DFT results

CaSn5Te6 (space group #12) by r²SCAN with spin–orbit coupling (remark: The undoped crystal's own electrons and holes change the coefficient by 10 μV/K or more up to 10¹⁸ per cm³ at 600 K and up to 10¹⁹ at 900 K, and the second set's often at heavier doping and lower temperature too. Those values hang on the gap, and on giving electrons and holes the same relaxation time. r2SCAN usually makes a gap too narrow. HSE06 gives these bands a gap of 0.51 eV) → conductivity-to-relaxation-time ratio (undoped, most conductive direction, 300 K) 0.00091 ×10¹⁸ per Ω m s, conductivity-to-relaxation-time ratio (undoped, most conductive direction, 600 K) 0.11 ×10¹⁸ per Ω m s, conductivity-to-relaxation-time ratio (undoped, most conductive direction, 900 K) 0.94 ×10¹⁸ per Ω m s, intrinsic conductivity per relaxation time σ/τ at 300 K along the second most conductive axis 0.00062 ×10¹⁸ per Ω m s, intrinsic conductivity per relaxation time σ/τ at 600 K along the second most conductive axis 0.077 ×10¹⁸ per Ω m s, intrinsic conductivity per relaxation time σ/τ at 900 K along the second most conductive axis 0.68 ×10¹⁸ per Ω m s
Pb5(PO4)3F (space group #176) by r²SCAN shifted to the HSE06 gap → threshold energy for direct absorption of 1 per micrometer 5.25 eV, computed onset energy in excess of the band gap E_g 0.21 eV, threshold energy for direct absorption of 10 per micrometer 5.50 eV, direct absorption coefficient at 589 nm 0.00 per μm, ideal solar cell efficiency for a 0.5 μm thick absorber with direct absorption only 0.0 %
NaLiCoO3 (space group C2/c) by r²SCAN+U → hole effective mass at 8° from [101] 1.2 m_0, hole effective mass at 7° from [10−1] 5.4 m_0, m*_h,b 7.6 m_0
Te (space group P3121), at 2 GPa by PET-OMAD-S (machine-learned potential) (remark: doubtful: it relaxed to a cell whose proportions differ from the given one's by over 8%) → volume per atom 30.0 Å³/atom [experiment: Te (P3121) at ambient pressure: volume 33.99 Å³/atom (diffraction)]
Sr2ZnS3 (space group #62) by DFT-r2SCAN → mean on-site interatomic force constant (IFC) for Sr 75 N/m, mean on-site interatomic force constant (IFC) for Zn 102 N/m, mean on-site interatomic force constant (IFC) for S 98 N/m
F-43m GaSb(110) on Fm-3m MgO(100) by r²SCAN+rVV10 with HSE06 band edges → valence-band offset (GaSb minus MgO) 1.84 eV, conduction-band offset (GaSb minus MgO) -4.23 eV
Pb7S4Se3 (space group #12) by HSEsol → computed width of the largest electronic gap close to E_F 0.689 eV, computed energy gap between occupied and unoccupied states 0.689 eV
Y3ScS6 (space group #11) by HSE06 with spin–orbit coupling → equilibrium electron-hole pair density of the undoped crystal at 900 K 9.4e+14 cm⁻³
C2H6KN4O4P (space group #43) by r²SCAN+rVV10 → K-site V_zz -1.01 ×10²¹ V/m², EFG asymmetry (K) 0.06, magnitude of e²qQ/h at the K site 1.47 MHz, highest zero-field quadrupole resonance frequency of the K nuclei 0.737 MHz, C-site V_zz 2.87 ×10²¹ V/m², EFG asymmetry (C) 0.26
Ru3NiSi2 (space group P-4m2) by DFT-HSE06 → enthalpy of formation -0.24 eV/atom
RbTl3Br8 (space group C2/m) by r²SCAN+rVV10 → Rb-site V_zz -4.24 ×10²¹ V/m², EFG asymmetry (Rb) 0.35, magnitude of e²qQ/h at the Rb site 13.7 MHz, highest zero-field quadrupole resonance frequency of the Rb nuclei 6.98 MHz
Na2SrThBr8 (space group #10) by r²SCAN+rVV10 → magnitude of e²qQ/h at the Sr site 60.4 MHz, highest zero-field quadrupole resonance frequency of the Sr nuclei 9.93 MHz, Th-site V_zz 7.31 ×10²¹ V/m², EFG asymmetry (Th) 0.74, magnitude of e²qQ/h at the Th site 549 MHz, highest zero-field quadrupole resonance frequency of the Th nuclei 152 MHz